Calculated properties

r2SCAN+rVV10 with HSE06 band edges run on AuAlTe2 (space group #84), Al_Te defect, at the defect's most favorable μ limit (remark: further charges may be stable; From another starting structure this defect rearranged the whole cell, so a lower form exists, its energies are upper limits, and its levels may be wrong) finished: charge-state +1 formation energy (EF at the VB maximum) = 0.91 eV, charge-state 0 formation energy (EF at the VB maximum) = 2.24 eV, charge-state -1 formation energy (EF at the VB maximum) = 3.22 eV, charge-state -2 formation energy (EF at the VB maximum) = 5.34 eV, charge-state -3 formation energy (EF at the VB maximum) = 7.52 eV
r2SCAN+rVV10 with HSE06 band edges run on Ac3Si2S8I (space group #15), V_S defect, at (0.22, 0.43, 0.41), Wyckoff 8f (remark: further charges may be stable) finished: emission linewidth at room temperature for electron capture by the +2 charge state = 0.63 eV
r2SCAN run on Pd4Cu3 (space group C2/m) (remark: elastically unstable) finished: elastic tensor component C44 = -27.3 GPa, elastic tensor component C55 = 59.2 GPa, elastic tensor component C66 = 15.4 GPa, elastic tensor component C15 = 12.6 GPa, elastic tensor component C25 = -5.6 GPa, elastic tensor component C35 = -9.7 GPa
r2SCAN run on Y3InGe (space group #42) finished: magnetic moment = 0.06 Bohr magnetons per atom
HSE06 run on bixbyite In2O3 (space group #206), interstitial Cu diffusion, q = +2, unpaired electrons: 1 finished: ΔEm for 3D migration = 0.30 eV
r2SCAN+U run on Co3Mn3Sb2O16 (space group #1) finished: largest spin magnetic moment in an atom-centered sphere = 2.63 μ_B
derived from AMSET without the carriers' screening of phonons (r2SCAN's bands fitted to HSE06's, with spin-orbit coupling), and from the phonons' Boltzmann equation (r2SCAN) run on chalcopyrite LiInSe2 finished: n-type zT_max at 600 K with κ_lat extrapolated from 300 K = 0.057
HISS run on BaRh2GaAs (space group I4mm), (100) surface, 4.2 Å film (remark: doubtful: it includes the strain energy of another functional's geometry) finished: surface formation energy = 1.16 J/m^2
r2SCAN+U run on Mo4O11 (space group #9) finished: distance between the nearest molybdenum and oxygen atoms = 1.75 angstrom
r2SCAN run on PbLuF5 (space group C2/c) finished: cell volume per atom = 13.6 A^3/atom
PBEsol run on HgGePAs (space group #24) finished: lowest optical-branch frequency at the BZ center (negative for an imaginary mode) = 29.42 1/cm, lattice thermal conductivity at room temperature, averaged over x, y and z = 2.272 W m-1 K-1, lattice thermal conductivity (κxx + κyy + κzz)/3 at room temperature with one isotope per element = 2.285 W m-1 K-1
r2SCAN run on AgMnIO6 (space group #149) finished: cell volume per atom = 12.6 A^3/atom
r2SCAN+rVV10 run on ZnMn2Te4 (space group #227), (110) surface, a half-occupied layer of Te termination above Mn and, on the other side, a half-occupied layer of Te termination above ZnMnTe2 finished: average surface energy of the two slab faces = 0.63 J/m^2, tensile surface stress averaged over both faces and all in-plane directions = 0.0 N/m
TASK run on Ti2GeO6 (space group #162), constrained to the Ti2SnO6 lattice finished: computed band gap Eg = 1.99 eV
r2SCAN run on Ca2Ni4GaAs3 (space group P-4m2) finished: absorption cross section per unit volume of a small sphere in water from 400 to 700 nm = 29 μm²/μm³, absorption cross section per unit volume of a small sphere in water from 700 to 1350 nm = 7.2 μm²/μm³
r2SCAN+rVV10 run on Cu(111)/PbF4(001) stack (remark: this method failed a lab check: work of separation) finished: work of separation = 2.84 J/m^2
MACE-MPA-0 (machine-learned potential) run on MgScIrCu (space group #216) finished: GH = 35.66 GPa, aggregate Young's modulus Y (VRH) = 96.92 GPa, second-order elastic constant C11 = 133.3 GPa, second-order elastic constant C12 = 105.2 GPa, second-order elastic constant C44 = 65.23 GPa, polycrystalline Poisson's ratio ν (Hill average) = 0.359
r2SCAN run on CaIr2P2 (space group P3221) finished: Ca root mean square displacement (1D RMSD) at 0 K = 0.053 angstrom, Ir root mean square displacement (1D RMSD) at 0 K = 0.029 angstrom, P root mean square displacement (1D RMSD) at 0 K = 0.043 angstrom
r2SCAN run on TiIrPtGa (space group #119) finished: real part of the dielectric function at 633 nm = 17, Im(ε) at 633 nm = 21
r2SCAN run on hexagonal FeGe (space group P6/mmm), (10-11) surface, ending in half a plane of Fe over Ge finished: surface formation energy = 1.51 J/m^2
r2SCAN with HSE06 band edges run on ZnCN2 (space group #122), V_N defect, in equilibrium with the competing phases the host would decompose into finished: E_form (EF at midgap) = 2.11 eV
r2SCAN run on rock-salt SrO (space group #225) finished: K0 = 94 GPa [expt.: bulk modulus = 91.2 GPa]
r2SCAN+rVV10 run on CsPbF3 (space group Amm2) finished: computed band gap Eg = 3.71 eV
r2SCAN+rVV10 run on PtSeTe (space group #164) finished: lowest optical-branch frequency at the BZ center (negative for an imaginary mode) = 36.05 1/cm
HSE06 run on Ba2PbSb2O8 (space group #166) finished: bulk modulus K at the HSE06 level = 73 GPa, HSE06 shear modulus G = 22 GPa, Young's modulus E from the HSE06 hybrid functional = 60 GPa
r2SCAN run on Zr2Nb4C3Sb3 (space group #15) finished: per-atom electron population of the occupied Zr(4d) states = 3.0, barycentre of the filled part of the Zr 4d band referenced to the Fermi energy = -3.22 eV, per-atom electron population of the occupied Nb(4d) states = 4.1, barycentre of the filled part of the Nb 4d band referenced to the Fermi energy = -3.20 eV, per-atom electron population of the occupied C(2p) states = 3.2, barycentre of the filled part of the C 2p band referenced to the Fermi energy = -4.14 eV
r2SCAN run on LaRhCu (space group #187) finished: ΔHf = -0.45 eV per atom
r2SCAN+U run on NaBa2Ni3O6 (space group #12) finished: electron m* (∥ b) = 22 m_e, me* at 15° from a = 26 m_e, effective mass of electrons at an angle of 15° to the normal of the ab plane = 26 m_e
r2SCAN run on La3Pt4Al2 (space group #12) finished: computed band gap with SOC = 0.00 eV
r2SCAN+rVV10 with HSE06 band edges run on Ca2Si(100) with a BaZrN2(001) overlayer finished: valence band step from Ca2Si to BaZrN2 = -1.64 eV, conduction band step from Ca2Si to BaZrN2 = -0.336 eV
r2SCAN+rVV10 run on Sc5AsTe5 (space group #12) finished: resistivity–mean free path product along the worst axis = 33.2 ×10⁻¹⁶ Ω m²
r2SCAN+rVV10 run on Rb3Nb2Br9 (space group #194), (10-11) surface, Br termination above Rb finished: out-of-plane displacement of outer bromine atoms (positive away from the slab centre) = -0.08 angstrom